Computed values

Crystal; Symmetry; System; experimental value; Theory; Remark; Highest Γ-point phonon frequency [cm⁻¹]
fluorite-type SnO2; Fm-3m; -; SnO2 (P42/mnm): highest zone-centre phonon = 781 cm⁻¹ (Raman); DFT (PBEsol); without LO-TO splitting; 517
SrCd2Ge2; I4/mmm; -; -; DFT (PBEsol); without LO-TO splitting; 211
NiAg2Al; F-43m; -; -; EAM (force field); without LO-TO splitting; 212
BaHgO2; P21212; -; -; DFT (PBEsol); without LO-TO splitting; 580
antiperovskite Sc3InB; Pm-3m; -; -; PET-OMat-S (machine-learned potential); without LO-TO splitting; 415
Al2TeS4; I4/m; -; -; r²SCAN+rVV10; without LO-TO splitting; 510
rock-salt titanium mononitride; Fm-3m; uniaxial ε_[111] = +2.4%, ε⊥ = 0; -; DFT (PBEsol); without LO-TO splitting; 512
LiSiF5; C2/c; -; -; r²SCAN+rVV10; without LO-TO splitting; 848
BaAl2Si2; I4/mmm; -; -; DFT (PBEsol); without LO-TO splitting; 346
GaAl2PN2; Cm; -; -; PET-OMAD-S (machine-learned potential); without LO-TO splitting; 668
HgMg2S3; P3m1; -; -; DFT (PBEsol); without LO-TO splitting; 364
zinc-blende gallium(III) phosphide; -; at p = 4 GPa; GaP (F-43m) at ambient pressure: highest zone-centre phonon = 364.2 cm⁻¹ (far-infrared ellipsometry); DFT (PBEsol); without LO-TO splitting; 376
TlPaO4; P4/nbm; -; -; DFT (r2SCAN); without LO-TO splitting; 623
AlB2-type NbB2; P6/mmm; -; -; DFT (PBE); without LO-TO splitting; 787
ordered Cd0.2Zn0.8S; R3m; -; -; Stillinger-Weber (force field); without LO-TO splitting; 463
Na2UTe2O10; C2/m; -; -; DFT (r2SCAN); without LO-TO splitting; 838
InScN2; R3m; -; -; DFT (PBEsol); without LO-TO splitting; 587
cubic double perovskite barium magnesium tungstate; -; at p = 5 GPa; Ba2MgWO6 (Fm-3m) at ambient pressure: highest zone-centre phonon = 813 cm⁻¹ (powder, Raman); DFT (PBEsol); without LO-TO splitting; 833
BGaP2; P-4m2; -; -; DFT (PBEsol); without LO-TO splitting; 677
TlYS2; R-3m; keeping the KYS2 lattice; -; DFT (LDA); without LO-TO splitting; 271
La2MoO6; I41/acd; -; -; DFT (r2SCAN); without LO-TO splitting; 916
zinc-blende ZnSe; F-43m; -; highest zone-centre phonon = 205 cm⁻¹ (zinc blende, powder, 300 K, Raman scattering); DFT (PBEsol); without LO-TO splitting; 210
CsBrF6 (caesium hexafluorobromate); R-3; -; highest zone-centre phonon = 562 cm⁻¹ (powder, Raman); DFT (r2SCAN); without LO-TO splitting; 558
Ru2RhAg; P3m1; -; -; PET-OMat-S (machine-learned potential); without LO-TO splitting; 249